Within r²SCAN+rVV10, Ca2MgSbAs in Cmc21 is found to have a volume of 27.6 A^3/atom.
LaYCuZn in F4̄3m, cubic was studied in DFT (r2SCAN), where its volume equals 23.7 A^3/atom.
ordered Sr₀.₂₅Ca₀.₇₅Ag₂Al₂ in I4mm, tetragonal was studied in DFT (PBEsol), where its volume equals 20.5 A^3/atom.
MnCoNiIn in F4̄3m, cubic was studied in DFT (r2SCAN), where its volume equals 13.6 A^3/atom.
BaSn5 in P6/mmm was studied in DFT (r2SCAN), where its volume equals 30.4 A^3/atom.
Within DFT (r2SCAN), La₂Rh₉B₆ in P6/mmm, hexagonal is found to have a volume of 13.9 A^3/atom.
Within DFT (r2SCAN), Co2AlSi in Fm-3m is found to have a volume of 10.8 A^3/atom.
Within r²SCAN+rVV10, SnAs in C2/m, monoclinic is found to have a volume of 27.9 A^3/atom.
Ca2PtGeP4 in P1 was studied in DFT (r2SCAN), where its volume equals 21.2 A^3/atom.
Within r²SCAN+rVV10, zincblende CoSe is found to have a volume of 20.7 A^3/atom. Measurements on CoSe (P63/mmc) find a volume of 15.12 Å³/atom (diffraction).
Within hybrid DFT (HSE06), Cs₃LuH₆ in I4/m, tetragonal is found to have a volume of 24.1 A^3/atom.
moganite (SiO₂) was studied in DFT (r2SCAN), where its volume equals 12.6 A^3/atom. In the lab, it shows a volume of 12.67 Å³/atom (298 K, diffraction).